PtTe2/ZnPS3 van der Waals heterostructure by HSE06 with r2SCAN's spin-orbit shift -> calculated bandgap of the bottom layer 3.430 eV, calculated bandgap of the top layer 0.646 eV
AlInP2 [P3m1], uniaxial strain ε = -0.75% along [0001] by QSGW -> calculated smallest valence-to-conduction band gap at the same k-point 2.774 eV [experiment: Al0.5In0.5P (alloy, F-43m): smallest direct gap = 2.69 eV (film, 5 K)]
Ag2Sn2Sr [I4/mmm] by r2SCAN -> zz component of the Sr electric-field-gradient tensor in its principal axis system 1.33 ×10²¹ V/m², η of the EFG at Sr 0.00, magnitude of CQ(Sr) 9.78 MHz, highest Sr NQR frequency 1.63 MHz, zz component of the Ag electric-field-gradient tensor in its principal axis system -1.13 ×10²¹ V/m², η of the EFG at Ag 0.00
L12 Ag3In by r2SCAN -> zz component of the Ag electric-field-gradient tensor in its principal axis system -2.98 ×10²¹ V/m², η of the EFG at Ag 0.00, zz component of the In electric-field-gradient tensor in its principal axis system 0.00 ×10²¹ V/m²
RhSnS [P21/c], Rh vacancy by r2SCAN with HSE06 band edges (remark: further charges may be stable) -> zero-phonon transition energy for electron capture by the q = +1 defect 0.29 eV, Franck–Condon relaxation energy on electron trapping by the +1 charge state 0.10 eV, ⟨ħω⟩ (e⁻ capture, initial q = +1) 23 meV, HR factor S, lower limit (e⁻ capture, charge state +1) 4.5, classical electron capture barrier for charge state +1 0.08 eV, PL peak position for radiative electron capture by the +1 charge state 0.19 eV
Ba2CmF8 [C2/m] by r2SCAN -> n-type DOS effective mass 5.1 m₀, effective density of states at the conduction band edge at 300 K 2.9e+20 per cm³, separation between the spin-up and spin-down conduction band minima 2.92 eV, effective mass of holes 8.9 m₀, hole density-of-states effective mass 4.8 m₀, effective density of states in the valence band at 300 K 2.7e+20 per cm³
RuAg2O2F4 [C2/m] by HSE06+BSE -> lowest bright exciton energy 1.157 eV
RbMg4As3 [P4/mmm] by TASK -> CBM effective mass 0.40 m₀
NiRhSc3 [P2_1/m] by r2SCAN -> shear modulus μ 17.4 GPa, Young's modulus 49.2 GPa, Poisson's coefficient ν 0.41, density 5.31 g/cc, bulk modulus (K) 88.5 GPa, elastic anisotropy (universal index) 6.1
ZnInPS [R3m], Al on Zn's site by r2SCAN with HSE06 band edges -> (+/0) defect level above the top of the valence band 1.68 eV, (+/0) defect level below the bottom of the conduction band 0.02 eV
B4CoY [Pbam] by r2SCAN -> density of electronic states at εF 0.065 per eV per atom
La6P2S3Se [C2/m] by r2SCAN+rVV10 -> bulk modulus B0 82 GPa
ScNi2Rh [P4/mmm] by r2SCAN -> real part ε1 of the complex permittivity for 633 nm light 7.4, imaginary permittivity ε″ at 633 nm 25
Ca2AlTiSi2O9F [P1] by r2SCAN -> one-dimensional r.m.s. amplitude of vibration of calcium atoms at 298 K 0.102 Å, one-dimensional r.m.s. amplitude of vibration of aluminum atoms at 298 K 0.063 Å, one-dimensional r.m.s. amplitude of vibration of titanium atoms at 298 K 0.060 Å, one-dimensional r.m.s. amplitude of vibration of silicon atoms at 298 K 0.059 Å, one-dimensional r.m.s. amplitude of vibration of oxygen atoms at 298 K 0.077 Å, one-dimensional r.m.s. amplitude of vibration of fluorine atoms at 298 K 0.082 Å
O5SrTeZn [C2/c] by r2SCAN -> ωLO,max 781 cm-1
In2ScZn [P4/mmm] by r2SCAN -> DOS within ~0.2 eV of EF 0.312 states/eV per atom, mean carrier speed at the Fermi energy 8.230 10⁵ m/s, free-carrier plasma energy averaged over all directions 5.402 eV, free-carrier plasma energy in the ab plane 5.401 eV, c-axis unscreened plasma energy 5.404 eV, ρ × λ (directional average) 15.30 10⁻¹⁶ Ω m²
CoH6Rb3 [Fm-3m], under biaxial strain of +2.4% in the (111) plane by r2SCAN -> median photon energy hν for optical transitions 6.874 eV, E(ε) − E(0) 2.356 meV atom⁻¹, mean in-plane stress σ∥ (positive = tensile) 1.109 GPa
InMg16Sr2 [R3m] by r2SCAN -> ρλ along the worst axis 26.0 ×10⁻¹⁶ Ω m²
I4LaSr [C2/c], (11-1) surface plane, outermost layer I, subsurface I and La by r2SCAN+rVV10 -> outward displacement of the outermost I atoms relative to the slab centre 0.01 Å
Co8Sc3Sn [P3m1] by r2SCAN -> density 7.28 g/cc
Bi2S3(100) contacted by Ru2Si(100) by r2SCAN+rVV10 with HSE06 band edges (remark: this method failed a lab check: a barrier's change between two metals on one substrate) -> Schottky barrier height for electrons -0.0157 eV, Schottky barrier height for holes 1.64 eV
Sc6SnAs3P2 [C2/m] by r2SCAN -> partial DOS of Sc 3d states at EF per eV and Sc atom 0.24, partial DOS of Sn 5s states at EF per eV and Sn atom 0.005, partial DOS of Sn 5p states at EF per eV and Sn atom 0.62, partial DOS of As 4s states at EF per eV and As atom 0.003, partial DOS of As 4p states at EF per eV and As atom 0.12, partial DOS of P 3p states at EF per eV and P atom 0.070
AlNbO5Sr [C2/c] by r2SCAN -> hole polaron coupling constant (Froehlich alpha) 5.67, mean LO phonon frequency ωLO 66 meV
AsHfPt5 [P4/mmm] by r2SCAN -> heat of formation -0.8 eV atom⁻¹
Ga2AlN3 [Imm2] by r2SCAN -> heat of formation -1.0 eV atom⁻¹
Au4Gd2O9 [P4_2/mnm] by r2SCAN -> heat of formation -1.3 eV atom⁻¹
Fe2HfTi3 [P4/mmm] by r2SCAN -> magnitude of the Fe spin magnetic moment with spin-orbit coupling 1.54 Bohr magnetons, net spin magnetisation including spin-orbit coupling 0.32 μB per formula unit
CaLa2ScSe4 [P2/m] by r2SCAN+rVV10 -> wavelength of the reflectance dip 460 nm, R at the reflectance dip 9 %
BaZnPF [P4/nmm], at 300 K by r2SCAN -> phononic part of the thermal conductivity 4.8 W/(m K), κL (isotopically pure) 4.9 W/(m K), lattice thermal conductivity κL for 100 nm grains 3.3 W/(m K), thermal diffusivity of the lattice 2.5 mm²/s, heat capacity at constant volume (Cv) 1.90 MJ/(m³ K), heat-capacity-weighted mean anharmonic linewidth relative to frequency (%) 2.5
AlMo4S8 [F-43m] by r2SCAN (remark: without LO-TO splitting) -> highest-frequency Γ mode without LO–TO splitting 472 cm-1
non-crystalline TeO2, S-on-O substitution (S_O), mean value for the sites sampled by HSE06 (remark: this method failed its lab check; a learned potential made the glass) -> (2+/0) defect level above the top of the valence band 1.45 eV, (2+/0) defect level below the bottom of the conduction band 2.47 eV
CuOPTh [P4/nmm] by r2SCAN -> zz component of the Th electric-field-gradient tensor in its principal axis system 10.4 ×10²¹ V/m², η of the EFG at Th 0.00, magnitude of CQ(Th) 784 MHz, highest Th NQR frequency 235 MHz, zz component of the Cu electric-field-gradient tensor in its principal axis system 0.24 ×10²¹ V/m², η of the EFG at Cu 0.00